DFT results

We ran WC on PbFe₂HfO₆ (R3, rhombohedral) and found that its largest spin moment on one atom is 3.471 μB.
We ran MACE-MPA-0+D3(BJ) (machine-learned potential) on Ga3AlAs4 (P3m1) (-1.5% uniaxial strain along [0001]) and found that its lowest optical phonon at the zone centre (negative if imaginary) is 49.76 cm⁻¹.
We ran r²SCAN+rVV10 on HgReO4 (P-1) and found that its density-of-states mass of the electrons is 1.87 mₑ, its electron mass in the lightest direction is 0.81 mₑ, its electron mass in the heaviest direction is 4.91 mₑ, its electrons' distance to the next band at their edge is 0.92 eV, its density-of-states mass of the holes is 1.40 mₑ and its hole mass in the lightest direction is 0.90 mₑ.
When TaSiB₂ (R3̄m, rhombohedral) is calculated with DFT-PBEsol (remark: doubtful: the cell is unstable against strain in DFT), the elastic constant C11 is 370.7 GPa, the elastic constant C12 is 119.2 GPa, the elastic constant C13 is 153.6 GPa, the elastic constant C33 is 240.9 GPa and the elastic constant C44 is -101.1 GPa.
Experimentally, NbIr (P4/mmm) has a volume of 15.65 Å³/atom (diffraction). We ran DFT (r2SCAN) on CuAu-type NbIr and found that its volume is 15.8 Å³/atom.
When GaAlBP₃ (P3m1, trigonal) is calculated with PBE+D3, the hole mass (harmonic mean over directions) is 0.269 m_e.
When CsTl₂F₆ (Fm3̄m, cubic) (no spin) is calculated with DFT (r2SCAN), the bulk modulus is 64 GPa.
We ran r²SCAN, from the optical spectrum on YBiTe (P4/nmm, tetragonal) and found that its plasma energy of the free electrons is 4.53 eV.
We ran DFT (r2SCAN) on Gd₂Ni₂Pb (Cmmm, orthorhombic) and found that its largest atomic moment is 7.10 μB, its magnetisation is 0.00 T and its size of the spin polarisation at Fermi level is 0.0 %.
When TaW3 (Fm-3m) is calculated with DFT-PBE, the volume is 16.5 Å³/atom.
We ran DFT-PBE on Ta7Ni6Os3B2 (Amm2) and found that its density is 15.07 g/cm³, its energy above competing phases is 24 meV/atom, its cohesive energy is 7.26 eV/atom and its states at Fermi level is 0.58 per eV per atom.
When 1200 °C-grown Si with 10^19.6/cm³ Ga doping is calculated with r²SCAN, the log10 of the holes per cm³ is 19.60, the acceptor level is 0.0398 eV, the log10 of the solubility per cm³ is 20.51 and the supersaturation is -0.433 eV.
When TiAl3 (I4/mmm) is measured, the linear thermal expansion coefficient is 13.5 10⁻⁶/K and the linear thermal expansion coefficient is 14 10⁻⁶/K. When D022 titanium trialuminide (I4/mmm, tetragonal) is calculated with a learned potential, quasi-harmonic to first order, on a structure that the potential relaxed and DFT didn't, the mean linear thermal expansion at 300 K by a learned potential is 11.5 10⁻⁶/K, the mean linear thermal expansion from 300 to 1000 K by a learned potential is 12.6 10⁻⁶/K, the mean Grüneisen parameter at 300 K by a learned potential is 1.59, the thermal pressure coefficient at 300 K by a learned potential is 3.67 MPa/K, the thermal expansion along a at 300 K by a learned potential is 11.0 10⁻⁶/K and the thermal expansion along b at 300 K by a learned potential is 11.0 10⁻⁶/K.
We ran r²SCAN+rVV10 on BaPb₂Cl₆ (P6̄2m, hexagonal) and found that its magnetic moment is 0.00 μB/atom.
We ran DFT (r2SCAN) on MgZnO2 (P3m1) and found that its static dielectric constant is 7.2.
When LaPtIn₂ (Cmcm, orthorhombic) is calculated with DFT-PBE, the shear modulus is 26.8 GPa and the Young's modulus is 72 GPa.
When Hf₂MoTiN₄ (I4/mmm, tetragonal) is calculated with DFT-PBEsol, the density is 10.95 g/cm³, the mean distance to the nearest neighbour is 2.165 Å, the lattice constant a is 4.395 Å, the lattice constant c is 8.744 Å and the mean distance from the Mo site to its 6 nearest neighbours is 2.213 Å.
We ran vdW-DF3-opt2 on Hg₂HfI₆ (R3̄, rhombohedral) and found that its density is 6.65 g/cm³ and its energy above competing phases is 33 meV/atom.
In experiments on Na2S2O8 (P-1), the density is 2.4 g/cm³ (298 K). We ran DFT (r2SCAN) on Na2S2O8 (P-1) and found that its density is 2.58 g/cm³, its energy above competing phases is 74 meV/atom and its cohesive energy is 4.10 eV/atom.
When (SCl₂)(POCl₃) (C2/m, monoclinic) is calculated with r²SCAN+D4, the formation energy is -0.85 eV/atom.
In experiments on Ni3Si (Pm-3m), the density is 7.9 g/cm³ (cubic). When Ni3Si (Pm-3m) is calculated with BEEF-vdW, the density is 7.76 g/cm³ and the states at Fermi level is 0.52 per eV per atom.
We ran WC on T2-MgAl₂C₂ (P3̄m1, trigonal) (-2% uniaxial strain along [11-20]) and found that its calculated band gap is 1.65 eV.
When Bi substituting for Nb in NbWS3Se (P3m1) (1 in 4) is calculated with PBE+D3(BJ), the substitution energy is 4.82 eV.
Experimentally, Lu2NiMnO6 (P21/c) has a saturation moment per atom of 0.52 μB (2.5 K, magnetometry). We ran DFT-PBE on double perovskite Lu₂NiMnO₆ and found that its largest atomic moment is 2.40 μB, its magnetisation is 0.00 T and its lead of parallel spins over the best other order is -19 meV per magnetic atom.